Q: What does GW (G0W0 from PBEsol) give for c-BN (at p = 12 GPa)?
A: The calculated Eg^dir is 11.24 eV.
Experiment gives BN (hexagonal (layered), P63/mmc) a smallest direct gap of 6.42 eV (film, 300 K, photocurrent excitation spectroscopy).

Task: estimate the PBE (five facets) result for PtAl2 (C1) with the Al-richness parameter set to 0.7.
Answer: area fraction of the dominant facets 72.1 %, average work function Φ_avg 4.22 eV, work-function spread across facets 109 meV and mean surface stress -0.952 N/m

Q: What does PBEsol give for ordered Cd0.5Mg0.5Te (P3m1, #156)?
A: The cell volume per atom is 33.9 Å3/atom.

Q: What does r2SCAN+D4 give for Si2CN2H2 (Cmc21, #36)?
A: The calculated lowest direct bandgap is 5.80 eV.